r²SCAN predicts that Ta₈ZrNb₃ [C2/m] has an atomic volume of 18.4 Å³ per atom.
r²SCAN predicts that Ag₃Cu₂F₇ [I4/mmm] has an atomic volume of 13.0 Å³ per atom.
HSE06 gives Cu4CdZnSn2S8 [P-42m] an atomic volume of 20.9 Å³ per atom.
r²SCAN gives SrNiPtAl₅ [Imm2] an atomic volume of 18.2 Å³ per atom.
r²SCAN predicts that YbFeON [Pca2₁] has an atomic volume of 13.7 Å³ per atom.
PBEsol gives In₅AlP₆ [Pm] an atomic volume of 24.5 Å³ per atom.
Measurements on NaHoS2 (R-3m) find a volume of 22.39 Å³/atom (293 K, diffraction). PET-OMat-S (machine-learned potential) gives NaHoS2 [R-3m] (remark: not the ground state) an atomic volume of 22.7 Å³ per atom.
PET-MAD-S 1.6 (machine-learned potential) gives LaPdAl₂ [Cmcm] an atomic volume of 21.8 Å³ per atom.
PBE0 predicts that ScBiS₃ [P2₁/m] has an atomic volume of 26.2 Å³ per atom.
r2SCAN+U gives Ag3Fe(AsO4)2 [C2/m] an atomic volume of 12.8 Å³ per atom.
HISS gives FePb [P6/mmm] an atomic volume of 21.7 Å³ per atom.
r2SCAN+rVV10 gives K₂SnP₂ [Ibam] an atomic volume of 30.9 Å³ per atom.